Calculated properties

According to r²SCAN+U, Rb2BaPuF8 (I-4m2) has a Pu local moment of 3.60 Bohr magnetons.

Experiment gives Ba3InAs3 (Pnma) a volume of 32.86 Å³/atom (diffraction). At the r²SCAN+rVV10 level, Ba3InAs3 (Pnma, No. 62) shows a mean atomic volume of 33 Å3/atom.

According to HSE12+SOC, HfMoC2 (P6_3/mmc, No. 194) has a DOS within ~0.2 eV of EF of 0.020 states/eV per atom.

At the r²SCAN+rVV10 level, C12H14Cl2N2O8 (P-1, No. 2) shows an average Bader volume of C of 9.9 Å^3, an average Bader volume of H of 5.4 Å^3, an average Bader volume of O of 16.8 Å^3, an average Bader volume of N of 10.6 Å^3 and an average Bader volume of Cl of 5.5 Å^3.

At the DFT-r2SCAN level, a self-trapped hole in PtS (P42/m) (remark: no self-trapped carrier was found) shows an energy gain of the trapped state over the delocalized state of 0.00 eV.

According to DFT-r2SCAN, the (0001) surface of FeNiP (P-62m) (ending in Fe3P over Ni3P2) has a vacuum work function of 4.3 eV.

At the DFT-r2SCAN level, HfNb15 (Pm-3m) shows a superconducting gap Δ of 3.8 meV, a superconducting gap spread of 17 %, a λL of 44 nm, a coherence length of 9.9 nm, a γ (with electron-phonon mass enhancement) of 160 mJ/(K² mol of formula units) and a density of states at the Fermi level for both spins of 1.47 per eV per atom.

At the BEEF-vdW level, cubic CsK2Sb (-3% (001) biaxial strain, out-of-plane dimension fixed) shows an energy relative to the unstrained structure of 7.273 meV atom⁻¹ and a half-trace of the in-plane stress tensor (compression negative) of -0.925 GPa.